DFT results

trigonal BaSi2 (P-3m1) by r2SCAN => modulus of rigidity 41.9 GPa, modulus of elasticity in tension 100 GPa, transverse contraction ratio 0.20, ρ 4.20 g/cc, modulus of hydrostatic compression 53.8 GPa, universal anisotropic index 1.1; vs observed: density = 4.26 g/cm³ (high-pressure form, EuGe2 type); BaSi2 (Pnma): bulk modulus = 27.9 GPa